Simulation summary

ScZrNiCu (Amm2) by r²SCAN -> interband ε2 (0.5 eV) 85, interband ε2 (0.75 eV) 72, interband ε2 (1 eV) 43, interband ε2 (1.25 eV) 31, interband ε2 (1.5 eV) 23, interband ε2 (2 eV) 18
K2CdGe2O6 (C2221) by r2SCAN shifted to the HSE06 gap -> onset of direct absorption at 1 per μm 4.30 eV, computed onset above band gap 0.09 eV, onset of direct absorption at 10 per μm 5.30 eV, direct absorption at 589 nm 0.00 per μm, efficiency of an ideal solar cell 0.5 μm thick by direct absorption 0.0 %
Ca3MgFe2(CO3)6 (P-1) by HSE -> electronic permittivity 2.76, refractive index 1.66, birefringence 0.192, reflectance below the gap 0.062, electronic polarisability 28.7 Å³ per formula unit
Cs3Tl3CrBr8 (C2/m) by r2SCAN+U+rVV10 -> magnetisation 0.075 T
IrPd12Pt3 (P4/mmm) by r²SCAN -> resistivity times mean free path along worst axis 9.31 ×10⁻¹⁶ Ω m², spin polarisation of current -9 %
CoIrZnAl (F-43m) by r²SCAN -> formation energy -0.47 eV/atom
Ba2GeSiN4 (Cmc21) by HSE -> computed band gap 3.80 eV
Ba2Zn2Sb2O (P63/mmc), T = 300 K by r2SCAN+rVV10 -> lattice thermal conductivity 3.3 W/(m K), isotopically pure lattice thermal conductivity 3.4 W/(m K), lattice thermal conductivity in 100 nm grains 2.4 W/(m K), lattice thermal diffusivity 2.2 mm²/s, isochoric heat capacity 1.51 MJ/(m³ K), heat capacity weighted anharmonic linewidth percent of frequency 1.6
Y2Ir3Al (R-3m) by r²SCAN -> shear modulus 69 GPa, Young's modulus 183 GPa
TiTa3Mn2 (P4/mmm) by r²SCAN -> permittivity at 633 nm (ε1) 3.5, permittivity at 633 nm (ε2) 31
Ag2Au5Al (Pbam) by r²SCAN -> mean Bader charge (Ag) 0.25 e, mean Bader charge (Au) -0.48 e, mean Bader charge (Al) 1.92 e
Ti3Zn2In (P4/mmm) by r2SCAN+SOC -> volume 16.4 Å³/atom
VMoCr2 (P4/mmm) by r²SCAN -> mean interband ε2 from 800 to 2500 nm 22
Y4CuZn (P4/mmm), keeping the Y4AgZn lattice by DFT-LDA -> density of states within about 0.2 eV of the Fermi level 1.330 states/eV per atom
Ca2CuAl7 (P-4m2) by r²SCAN -> absorption of a small sphere in water (400 to 700 nm) 9.6 μm²/μm³, absorption of a small sphere in water (700 to 1350 nm) 4.9 μm²/μm³
BaNb2O3(PO4)2 (R-3m) by AFQMC on cohesion (with the RPA's size correction) -> cohesive energy by AFQMC 6.15 eV per atom, share of the cohesive energy that comes from correlation 38 %
indium monoselenide (0001) (P63/mmc) covered by rhombohedral barium hexafluorosilicate (11-20) by r2SCAN+rVV10 with HSE06 band edges -> valence offset (film less substrate) -4.70 eV, conduction offset (film less substrate) 4.49 eV
Mn5V4O12 (C2/c) by r2SCAN+U shifted to the HSE06 gap -> refractive index at 589 nm (along b) 2.51, refractive index at 589 nm (nearly perpendicular to the ab plane) 2.70, refractive index at 589 nm (at 3° from a) 2.91
Ni3Rh2 (Immm) by r²SCAN -> mean Bader charge (Ni) 0.15 e, mean Bader charge (Rh) -0.23 e
Fr2LiScF6 (Fm-3m) by r2SCAN shifted to the HSE06 gap -> onset of direct absorption at 10 per μm 8.89 eV, direct absorption at 589 nm 0.00 per μm, efficiency of an ideal solar cell 0.5 μm thick by direct absorption 0.0 %
Y6WO12 (R-3), electrons by HSE06 + spin-orbit coupling (remark: The electrons are so heavy that they may hop rather than move in bands, which the calculation assumes) -> highest power factor over relaxation time (300 K) 3.5 ×10¹⁰ W/(m K² s), highest power factor over relaxation time (600 K) 2.3 ×10¹⁰ W/(m K² s), highest power factor over relaxation time (900 K) 1.9 ×10¹⁰ W/(m K² s)
C8H18Cl2N2O2Zn (P-1) by r2SCAN + spin-orbit coupling -> valence spin splitting 0.00 meV, valence spin splitting coefficient α 0.00 eV Å, conduction spin splitting 0.00 meV, conduction spin splitting coefficient α 0.00 eV Å
TlIn2WF8 (C2/m) by r2SCAN+U -> electron mass (at 2° from the normal to the ab plane) 0.25 m_e, electron mass (at 2° from a) 3.3 m_e, electron mass (along b) 5.7 m_e
Zr3RhPd2Al3 (P-62m) by GGA-PBEsol -> bulk modulus 151 GPa
Pb2S3 (P21/c), at 0.5 GPa by r²SCAN -> lattice constant a 8.932 Å, lattice constant b 6.607 Å, lattice constant c 9.519 Å, density 6.613 g/cm³, mean distance to the nearest neighbour 2.658 Å, shortest distance from S to its first shell of neighbours 2.602 Å
Hf2GaGe (P21/m) by r²SCAN -> interband ε2 (0.5 eV) 17, interband ε2 (0.75 eV) 19, interband ε2 (1 eV) 23, interband ε2 (1.25 eV) 20, interband ε2 (1.5 eV) 18, interband ε2 (2 eV) 19
MnPt (P4/mmm) by r²SCAN -> largest atomic moment 4.05 μB, magnetisation 0.00 T, size of the spin polarisation at Fermi level 0.00 %, lead of parallel spins over the best other order -182 meV per magnetic atom [measured: ordered moment 4.3 μB (powder, for Mn, 295 K, neutron diffraction)]
Ba7Au2N2 (C2/m) by r²SCAN -> computed band gap with spin-orbit coupling 0.00 eV
Sc2NiPt (P4/mmm) by r²SCAN -> shear modulus 47.8 GPa, Young's modulus 128 GPa, Poisson ratio 0.34, density 8.51 g/cm³, hydrostatic bulk modulus 134 GPa, universal anisotropy index 0.19
Rb2WOCl5 (I4mm) by MACE-MPA-0 (machine-learned potential) -> volume 30.0 Å³/atom
Ba2RuH6 (Fm-3m) by r²SCAN -> energy above hull 0.0 meV/atom, cohesive energy 3.38 eV/atom, density 4.89 g/cm³
TiFe6Ga (P4/mmm) by r2SCAN + spin-orbit coupling -> magnetic anisotropy constant -1.01 MJ/m³, magnetic anisotropy energy -0.10 meV per magnetic atom, spin magnetisation 1.55 T